formula	space group	functional	remark	result	measured
Pt₃RhO₅	P1, no. 1	r²SCAN	the magnetic order is undecided	largest atom-resolved magnetic moment 0.55 μ_B; saturation magnetization 0.06 T; magnitude of the spin polarisation P at the Fermi energy 33 %; ferromagnetic stabilization energy relative to the lowest competing magnetic order -5 meV per magnetic atom	-
sodium iron arsenide (NaFeAs)	P4/nmm, no. 129	r²SCAN	-	largest atom-resolved magnetic moment 2.96 μ_B; saturation magnetization 0.00 T	ordered moment 0.17 μB (for Fe)
ScMn₂Ga₅	P4/mmm, no. 123	r²SCAN	the magnetic order is undecided	largest atom-resolved magnetic moment 3.52 μ_B; saturation magnetization 0.00 T; magnitude of the spin polarisation P at the Fermi energy 0.00 %; ferromagnetic stabilization energy relative to the lowest competing magnetic order -1 meV per magnetic atom	-
MnSb₂Se₅	P1, no. 1	r2SCAN+rVV10	-	largest atom-resolved magnetic moment 3.15 μ_B; saturation magnetization 0.00 T; ferromagnetic stabilization energy relative to the lowest competing magnetic order -3 meV per magnetic atom	-
Ti₂VO₄	Fdd2, no. 43	r2SCAN+U	-	largest atom-resolved magnetic moment 2.00 μ_B; saturation magnetization 0.16 T; ferromagnetic stabilization energy relative to the lowest competing magnetic order 3 meV per magnetic atom	-
CrFeGe	P4/nmm	r²SCAN	-	largest atom-resolved magnetic moment 3.24 μ_B; saturation magnetization 0.00 T; magnitude of the spin polarisation P at the Fermi energy 0.00 %; ferromagnetic stabilization energy relative to the lowest competing magnetic order -62 meV per magnetic atom	-
V₃O₄	I4₁/amd, no. 141	r2SCAN+U	-	largest atom-resolved magnetic moment 1.81 μ_B; saturation magnetization 0.00 T; ferromagnetic stabilization energy relative to the lowest competing magnetic order -68 meV per magnetic atom	-
CuMnSiO₄	Pnma, no. 62	r2SCAN+U	the magnetic order is undecided	largest atom-resolved magnetic moment 4.11 μ_B; saturation magnetization 0.59 T; magnitude of the spin polarisation P at the Fermi energy 100 %; ferromagnetic stabilization energy relative to the lowest competing magnetic order -27 meV per magnetic atom	-
FeAl31Bi16Sb16	C2	r2SCAN+rVV10	-	largest atom-resolved magnetic moment 3.49 μ_B; saturation magnetization 0.00 T; ferromagnetic stabilization energy relative to the lowest competing magnetic order -13 meV per magnetic atom	-
CoPdCu₆	Fm-3m, no. 225	r²SCAN	-	largest atom-resolved magnetic moment 1.90 μ_B; saturation magnetization 0.00 T; magnitude of the spin polarisation P at the Fermi energy 0.00 %; ferromagnetic stabilization energy relative to the lowest competing magnetic order -6 meV per magnetic atom	-
GdAg24AlRh6F48	P1	r²SCAN	the magnetic order is undecided	largest atom-resolved magnetic moment 6.83 μ_B; saturation magnetization 0.07 T; ferromagnetic stabilization energy relative to the lowest competing magnetic order 0.0 meV per magnetic atom	-
K₂Cu₄Fe₂S₅	Cmmm, no. 65	r²SCAN	-	largest atom-resolved magnetic moment 3.05 μ_B; saturation magnetization 0.00 T; magnitude of the spin polarisation P at the Fermi energy 0.00 %; ferromagnetic stabilization energy relative to the lowest competing magnetic order -104 meV per magnetic atom	-
Na₄NiO₄	P-1, no. 2	r2SCAN+U	-	largest atom-resolved magnetic moment 1.99 μ_B; saturation magnetization 0.00 T; ferromagnetic stabilization energy relative to the lowest competing magnetic order -10 meV per magnetic atom	-
Sr₇AgCu₂₄O₃₂	Cmmm, no. 65	r2SCAN+U	-	largest atom-resolved magnetic moment 0.62 μ_B; saturation magnetization 0.00 T; magnitude of the spin polarisation P at the Fermi energy 0.00 %	-
W₄FeB₄	C2/m, no. 12	r²SCAN	the magnetic order is undecided	largest atom-resolved magnetic moment 1.55 μ_B; saturation magnetization 0.19 T; magnitude of the spin polarisation P at the Fermi energy 12 %; ferromagnetic stabilization energy relative to the lowest competing magnetic order 2 meV per magnetic atom	-
Sr4Ca3Co4Ge(PO4)8	P1	r2SCAN+U	-	largest atom-resolved magnetic moment 2.60 μ_B; saturation magnetization 0.00 T; ferromagnetic stabilization energy relative to the lowest competing magnetic order -2 meV per magnetic atom	-
Mn₂PdBi₂	P3m1, no. 156	r2SCAN+rVV10	-	largest atom-resolved magnetic moment 4.24 μ_B; saturation magnetization 0.86 T; magnitude of the spin polarisation P at the Fermi energy 49 %; ferromagnetic stabilization energy relative to the lowest competing magnetic order 118 meV per magnetic atom	-
Ba₅NiO₂	C2/m, no. 12	r²SCAN	-	largest atom-resolved magnetic moment 0.21 μ_B; saturation magnetization 0.00 T; magnitude of the spin polarisation P at the Fermi energy 0.00 %; ferromagnetic stabilization energy relative to the lowest competing magnetic order -36 meV per magnetic atom	-
ThWCoSi₂	Cccm, no. 66	r²SCAN	the magnetic order is undecided	largest atom-resolved magnetic moment 0.99 μ_B; saturation magnetization 0.12 T; magnitude of the spin polarisation P at the Fermi energy 24 %; ferromagnetic stabilization energy relative to the lowest competing magnetic order 3 meV per magnetic atom	-
manganese tetraboride (MnB₄)	P4₂/nmc, no. 137	r²SCAN	-	largest atom-resolved magnetic moment 0.91 μ_B; saturation magnetization 0.33 T; magnitude of the spin polarisation P at the Fermi energy 95 %; ferromagnetic stabilization energy relative to the lowest competing magnetic order 115 meV per magnetic atom	-
CsTlFe₂O₄	P1, no. 1	r2SCAN+rVV10	-	largest atom-resolved magnetic moment 3.49 μ_B; saturation magnetization 0.00 T; ferromagnetic stabilization energy relative to the lowest competing magnetic order -433 meV per magnetic atom	-
Rb₂Ta₁₅O₃₂	R-3, no. 148	r²SCAN	-	largest atom-resolved magnetic moment 0.06 μ_B; saturation magnetization 0.02 T; magnitude of the spin polarisation P at the Fermi energy 99 %; ferromagnetic stabilization energy relative to the lowest competing magnetic order 9 meV per magnetic atom	-
Sr3MnAsF5	R-3m	r2SCAN+U	-	largest atom-resolved magnetic moment 3.98 μ_B; saturation magnetization 0.00 T; ferromagnetic stabilization energy relative to the lowest competing magnetic order -84 meV per magnetic atom	-
La3Y2Si5	Amm2	r²SCAN	the magnetic order is undecided	largest atom-resolved magnetic moment 0.14 μ_B; saturation magnetization 0.01 T; magnitude of the spin polarisation P at the Fermi energy 6 %	-
Nb₂CoIr₂	Cmmm, no. 65	r²SCAN	-	largest atom-resolved magnetic moment 1.44 μ_B; saturation magnetization 0.00 T; magnitude of the spin polarisation P at the Fermi energy 0.00 %; ferromagnetic stabilization energy relative to the lowest competing magnetic order -22 meV per magnetic atom	-
CuHgS2	I-42d	HSE06	-	largest atom-resolved magnetic moment 0.21 μ_B; saturation magnetization 0.08 T	-
NbCr₃C₃	R3m, no. 160	r²SCAN	-	largest atom-resolved magnetic moment 2.14 μ_B; saturation magnetization 0.43 T; magnitude of the spin polarisation P at the Fermi energy 4 %; ferromagnetic stabilization energy relative to the lowest competing magnetic order -112 meV per magnetic atom	-
Mn₄GaGe	P-6m2, no. 187	r²SCAN	-	largest atom-resolved magnetic moment 3.70 μ_B; saturation magnetization 0.00 T; magnitude of the spin polarisation P at the Fermi energy 0.00 %; ferromagnetic stabilization energy relative to the lowest competing magnetic order -54 meV per magnetic atom	-
magnetoplumbite-type lanthanum hexaferrite	-	r2SCAN+U	-	largest atom-resolved magnetic moment 3.93 μ_B; saturation magnetization 0.64 T; ferromagnetic stabilization energy relative to the lowest competing magnetic order -209 meV per magnetic atom	-
CuMo₂O₇	P2/c, no. 13	r2SCAN+U	-	largest atom-resolved magnetic moment 0.76 μ_B; saturation magnetization 0.00 T; ferromagnetic stabilization energy relative to the lowest competing magnetic order -7 meV per magnetic atom	-
BeV₄Se₈	F-43m, no. 216	r²SCAN	-	largest atom-resolved magnetic moment 1.50 μ_B; saturation magnetization 0.27 T; ferromagnetic stabilization energy relative to the lowest competing magnetic order 10 meV per magnetic atom	-
ZnNi₃F₈	R-3, no. 148	r2SCAN+U	the magnetic order is undecided	largest atom-resolved magnetic moment 1.76 μ_B; saturation magnetization 0.19 T; ferromagnetic stabilization energy relative to the lowest competing magnetic order -7 meV per magnetic atom	-